Calculated properties

compound; symmetry; system; functional; volume [Å³/atom]; observed
SrRhHgH; P-6m2; -; DFT-PBEsol; 18; -
ScGeS3; R-3; -; r2SCAN+rVV10; 22; -
NaBeF3; P212121; -; r2SCAN+rVV10; 11; -
HfOS; P213; -; DFT (LDA); 15; -
Na2BaO; P4/nmm; -; r2SCAN+rVV10; 29; -
4H diamond (C); -; -; DFT-PBEsol; 6; C (Fd-3m): volume = 5.67 Å³/atom (diffraction)
lonsdaleite Si; -; +3% biaxial strain in the (10-10) plane; DFT-r2SCAN; 21; unstrained Si (Fd-3m): volume = 20.02 Å³/atom (298 K, diffraction)
AgHg2SbBr2; I-42d; -; DFT-r2SCAN; 34; -